compound & symmetry & case & theory & remark & result & lab value \\
\hline
MoGa5 & R-3c, rhombohedral & - & r2SCAN & - & shear modulus 61.2 GPa; Young's modulus 155 GPa; Poisson ratio 0.26; density 7.80 g/cm³; hydrostatic bulk modulus 103 GPa; universal anisotropy index 0.45 & - \\
boron subarsenide (B6As) & - & (0001) facet, top layer 3 B, then As, from the bulk band edges & r2SCAN & - & surface ionization energy 6.60 eV & - \\
MgAg2Cu & I4/mmm, tetragonal & (100) facet, thickness t = 8.0 Å & HSE06 & doubtful: it includes the strain energy of another functional's geometry & surface energy 1.00 J/m² & - \\
NiAuO2 & R-3m, rhombohedral & - & r2SCAN+U & - & colour CIELAB (L*) 45; colour CIELAB (a*) -1; colour CIELAB (b*) -14; colour CIELAB (C*) 14 & - \\
Sc5MgCo4 & P4/mmm, tetragonal & - & r2SCAN & - & reflectance (450 nm) 51 %; reflectance (550 nm) 46 %; reflectance (633 nm) 45 %; reflectance (650 nm) 45 % & - \\
Sm5Ru2O12 & C2/m, monoclinic & - & r2SCAN & - & electron mass (along a) 4.6 m_e; electron mass (along b) 17 m_e & - \\
scandium iodate & R-3, rhombohedral & free holes & HSE06 + SOC & The holes are so heavy that they may hop rather than move in bands, which the calculation assumes & Seebeck coefficient at 300 K (doping 1e+18 per cm³) 768 μV/K; Seebeck coefficient at 300 K (doping 1e+19 per cm³) 569 μV/K; Seebeck coefficient at 300 K (doping 1e+20 per cm³) 371 μV/K; Seebeck coefficient at 300 K (doping 1e+21 per cm³) 175 μV/K & - \\
KZn4SbO7 & P6_3mc, hexagonal & - & r2SCAN & - & shear modulus 51.6 GPa; Young's modulus 139 GPa; Poisson ratio 0.34; density 5.47 g/cm³; hydrostatic bulk modulus 148 GPa; universal anisotropy index 0.07 & - \\
Ca3InSn2 & P4/mmm & - & r2SCAN & - & states at Fermi level with spin-orbit coupling 0.39 per eV per atom & - \\
LaAuZn3 & Cmcm & - & r2SCAN & - & mean Bader basin volume (La) 22.8 Å³; mean Bader basin volume (Au) 26.2 Å³; mean Bader basin volume (Zn) 16.9 Å³ & - \\
Ti2Ru3Ni2Al3 & P4mm, tetragonal & - & PET-OMat-S (machine-learned potential) & - & lowest optical phonon at the zone centre (negative if imaginary) 72.62 cm⁻¹ & - \\
LaCuGa & P31m, trigonal & - & r2SCAN+SOC & - & density of states within about 0.4 eV of the Fermi level 0.541 states/eV per atom & - \\
Mg5MnCl12 & C2/m, monoclinic & - & r2SCAN+U+rVV10 & - & net magnetic moment 0.28 μB per atom & - \\
kieserite-type NiSeO4·H2O & - & - & r2SCAN+U & - & field gradient Vzz (Ni) 3.24 ×10²¹ V/m²; field gradient's asymmetry (Ni) 0.19; quadrupole coupling size (Ni) 12.7 MHz; highest NQR line (Ni) 6.38 MHz; field gradient Vzz (H) 2.98 ×10²¹ V/m²; field gradient's asymmetry (H) 0.08 & - \\
Cu4Ga & I4/m, tetragonal & - & N12 & - & density of states within about 0.2 eV of the Fermi level 0.284 states/eV per atom & - \\
Heusler ScCu2In & Fm-3m, cubic & - & r2SCAN & - & volume 16.1 Å³ per atom & volume = 16.09 Å³/atom (diffraction) \\
ScInS3 & Cmc2_1, orthorhombic & temp. 300 K & r2SCAN+rVV10 & - & median free path (heat carriers) 59 nm; median speed (heat carriers) 2.3 km/s; median lifetime (heat carriers) 19 ps & - \\
ScRh5Zn4 & P4/mmm, tetragonal & - & r2SCAN & metallic, and in good metals electrons carry most of the heat & bulk over shear modulus 2.34; longitudinal sound speed 5.42 km/s; transverse sound speed 2.82 km/s; mean sound speed 3.16 km/s; Debye temperature 391 K; minimum lattice thermal conductivity 1.1 W/(m K) & - \\
Gd2CoSi2 & C2/m & - & r2SCAN & - & net magnetic moment 2.79 μB per atom & - \\
lead titanate & P2/c, monoclinic & (010) facet, top layer Pb, then 2 O and Ti, from the bulk band edges & r2SCAN & - & surface electron affinity 2.13 eV & - \\
CaLaY2 & P4mm & - & r2SCAN & - & formation energy 0.06 eV per atom & - \\
Cd2AsI & I-42d, tetragonal & keeping the Cd2AsBr lattice & PBEsol+D3 & without LO-TO splitting & highest zone-center phonon frequency 295 cm⁻¹ & - \\
BaMnSe3 & C2/c, monoclinic & - & r2SCAN+DMFT at 600 K & - & magnetic ions' share of the states at the poorer edge of the gap by DMFT, taken as 0 if there is no gap or a wide band sets it 3 % & - \\
HfVSi4C6 & Cm & - & r2SCAN & - & formation energy -0.14 eV per atom & - \\